Task: estimate the r2SCAN+U result for Rb2ZnPu3O12 [P-1].
Answer: Pu 5f electron count per atom (filled states) 4.8, DOS-weighted average of E − E_VBM over occupied Pu 5f states -2.17 eV, O 2p electron count per atom (filled states) 4.5 and DOS-weighted average of E − E_VBM over occupied O 2p states -2.68 eV

Task: estimate the hybrid DFT (HSE06) result for SnBi₂SrO₆ [R3].
Answer: theoretical energy gap 4.09 eV

Task: estimate the DFT (PBEsol) result for Bi₂CaS₂O₂ [Cm] (remark: doubtful: the cell and its end members may not have kept one structure).
Answer: energy relative to the composition-weighted average of CaBi₂O₄ and CaBi₂S₄ in their C2/m forms 111.9 meV per atom

Task: estimate the PET-OMAD-S (machine-learned potential) result for Cs₂GeCl₅I [I4mm].
Answer: modulus of rigidity (Hill average) 6.53 GPa, polycrystalline Young's modulus (Hill) 16.27 GPa, c11 20.66 GPa, c12 6.39 GPa, c13 7.46 GPa and c33 13.47 GPa

Q: What does DFT (r2SCAN) give for HfMgLi₂Se₄ [P2/m]?
A: The formation energy from the elements is -1.50 eV atom⁻¹.

Task: estimate the vdW-DF-cx result for AuV₂Ti [F4̄3m].
Answer: density of states N(E) averaged over approximately E_F ± 0.2 eV 1.257 states/eV per atom and average electron speed at the Fermi level 2.199 10⁵ m/s

Task: estimate the HSEsol result for Sn₁₂Al₂₃AgTe₁₂ [P1].
Answer: formation energy from the elements -0.14 eV atom⁻¹

Task: estimate the hybrid DFT (HSE06) result for digallium pentatelluride [C2/m].
Answer: theoretical lowest direct bandgap 1.23 eV and theoretical electronic band gap E_g with SOC included 0.80 eV
Experimentally, Ga2Te5 (I4/m) has a smallest direct gap of 1.36 eV (film, optical absorption corrected for scattering).

Task: estimate the DFT (r2SCAN) result for Sr3Mg4Pd4 [Immm].
Answer: Im ε_inter at ħω = 3 eV 6.9 and Im ε_inter at ħω = 5 eV 2.3

Task: estimate the r2SCAN+U result for Mo₂CaO₄ [Fd3̄m] (at 300 kelvin).
Answer: 50% thermal conductivity accumulation frequency at 100 nm grain size 83 cm^-1 and 90% thermal conductivity accumulation frequency at 100 nm grain size 207 cm^-1

Q: What does r2SCAN, with independent particles give for NbY₃O [Pm3̄m]?
A: The thin-film extinction coefficient (k) at λ = 193 nm is 1.63 and the 193 nm refractive index (RI) of the film is 1.44.

Q: What does DFT (r2SCAN) give for Fe₂CeH₆ [Cmmm] (remark: the magnetic order is undecided)?
A: The largest atom-resolved magnetic moment is 2.03 μB, the J_s is 0.87 T and the absolute spin polarisation at the Fermi level is 22 %.

Task: estimate the hybrid DFT (HSE06) result for CdO [Fm-3m].
Answer: theoretical energy gap 0.90 eV
When it is measured, the band gap is 0.84 eV (rocksalt, 300 K, indirect).

Task: estimate the r2SCAN+rVV10 result for NiCa₂ [Pnma].
Answer: bulk modulus K 26 GPa

Q: What does r2SCAN with HSE06's shift give for amorphous Si82N18 at 2.577 g/cm³ (remark: a learned potential made the glass; this method failed a lab check: refractive index)?
A: The RI at 633 nm is 3.887.

Q: What does r2SCAN+rVV10 give for cubic pyrochlore Ca₂Ta₂O₇(110) grown on cubic ScNiSb(110)?
A: The W_sep is 0.81 J/m2, the closest atomic contact across the interface is 1.99 Å and the interface dipole is -1.27 eV.